- AgPd₃O₆ [Cmmm]: r²SCAN Drude plasma energy ħΩ_p 1.84 eV, rms band velocity at the Fermi level 2.73 ×10⁵ m/s, product of resistivity and mean free path 42.1 ×10⁻¹⁶ Ω m², minimum unscreened plasma frequency 1.48 eV, highest plasma frequency ω_p in any direction 2.25 eV, resistivity–mean free path product along the best axis 28.3 ×10⁻¹⁶ Ω m²
- Na₅Co₃F₁₂ [P6̄2m]: r²SCAN average cobalt spin moment with its induced spin polarisation included 3.33 μB
- SnGeSi₂ [I4̄2d]: r2SCAN + SOC (remark: The undoped crystal's own electrons and holes change the coefficient by 10 μV/K or more up to 10¹⁹ per cm³ at 900 K, and the second set's often at heavier doping and lower temperature too. Those values hang on the gap, and on giving electrons and holes the same relaxation time. r2SCAN usually makes a gap too narrow. HSE06 gives these bands a gap of 0.97 eV) undoped a-axis Seebeck coefficient at 600 K -126 μV/K, undoped a-axis Seebeck coefficient at 900 K -91 μV/K, intrinsic c-axis thermopower at 600 K 135 μV/K, intrinsic c-axis thermopower at 900 K 48 μV/K
- magnesioferrite (magnesium ferrite): r2SCAN+U average volume per atom 10.8 Å3/atom; vs measured: volume 10.43 Å³/atom (diffraction)
- InSe [I4/mmm]: HSE06 calculated minimum direct band gap 1.37 eV, calculated band-gap energy (incl. SOC) 0.13 eV, calculated min. direct gap (incl. SOC) 1.32 eV; vs measured: InSe (layered): smallest direct gap 1.42 eV (optical); InSe (phase not stated): band gap 1.26 eV (direct)
- MgPdO₃(112̄0) [R3c], O termination above 2 O: r²SCAN height of occupied surface states above the valence-band maximum (VBM) 0.68 eV, directionally averaged tensile surface stress 1.1 N/m
- trigonal Nd₂O₃ (011̄1) deposited on orthorhombic PtF₄ (110): r2SCAN+rVV10 with HSE06 band edges (remark: 4f levels left out) VBM of Nd₂O₃ relative to PtF₄ 1.44 eV, CBM of Nd₂O₃ relative to PtF₄ 3.41 eV
- TiTeSe [P3m1]: G0W0 from r2SCAN mean free path for inelastic scattering of 5 eV electrons at the G0W0 level 1.5 nm, G0W0 hole lifetime at 2 eV 6.3 fs, hot-hole inelastic mean free path λ_h at 2 eV from one-shot GW 3.1 nm
- SrAg₆Ga₂ [P4/mmm]: r²SCAN average QTAIM atomic volume of Sr 19.4 Å³, average QTAIM atomic volume of Ag 19.6 Å³, average QTAIM atomic volume of Ga 20.3 Å³
- RhPtZnAl [P4mm]: r²SCAN average QTAIM atomic volume of Rh 18.8 Å³, average QTAIM atomic volume of Pt 20.8 Å³, average QTAIM atomic volume of Zn 10.3 Å³, average QTAIM atomic volume of Al 4.8 Å³
- SrIn₂NpCl₈ [P2/m]: r2SCAN+rVV10 N(E_F) 0.32 per eV per atom
- PbTc₂O₃F₆ [P3̄m1]: r²SCAN modulus of the Tc atomic spin moment with SO coupling 0.16 μB, total spin moment (SOC included) 0.63 μB per formula unit
- scheelite-type zirconium germanate: r²SCAN bulk modulus B_0 228 GPa; vs measured: bulk modulus 238 GPa
- RuAsP [Pmn2₁], substitutional C impurity at the P site: r2SCAN with HSE06 band edges (remark: further charges may be stable) ε(+/-) − E_v 0.66 eV, E_c − ε(+/-) 0.34 eV
- KAgScCl₆ [C2]: r2SCAN+rVV10 electron effective mass along the b axis 7.4 m0, electron effective mass along a 18 m0
- Li₂MgSiS₄ [Pmn2₁]: r²SCAN electron effective mass along a 0.42 m0, electron effective mass along the b axis 0.54 m0, electron effective mass m_e* along the c direction 2.7 m0
- SrO2 [C2/c]: r2SCAN shifted to the HSE06 gap long-wavelength refractive index 1.73, electronic part of the relative permittivity (ε_el) 2.98, refractive index at 589 nm 1.74, birefringence in the long-wavelength limit 0.155, birefringence Δn at 589 nm 0.162, V-number 53
- Cs2Pd3USe6 [Fmmm]: r2SCAN+rVV10 average Bader charge of Cs 0.81 e, average Bader charge of Pd 0.11 e, average Bader charge of U 1.95 e, average Bader charge of Se -0.65 e
- PbCdSnS₃ [P3m1]: r²SCAN effective mass of electrons 0.27 m0
- C₁₅H₁₅MnN₅O₄ [P1̄]: r2SCAN+rVV10 net magnetization 0.00 μB/atom
- Cs3Bi2Br6Cl3 [P-3m1]: r2SCAN+rVV10 ratio of bulk to shear moduli (K/G) 1.94, compressional wave velocity 2.52 km/s, transverse acoustic velocity 1.39 km/s, average sound velocity 1.55 km/s, Debye characteristic temperature 140 K, minimum phonon thermal conductivity 0.27 W m-1 K-1
- Rb₂GeBr₂I₂ [I4/mmm]: WC elastic stiffness constant C44 -0.87 GPa
- DyPS₄ [I4₁/acd], substitutional Hf impurity at the Dy site, site 8a at 0 0.25 0.38, in the growth that favours it most: r2SCAN with HSE06 band edges (remark: further charges may be stable) defect formation enthalpy with the Fermi energy at midgap 1.13 eV
- Ba₂NiCuAs₂ [P6̄m2]: r²SCAN spin polarization ratio at the Fermi level -27 %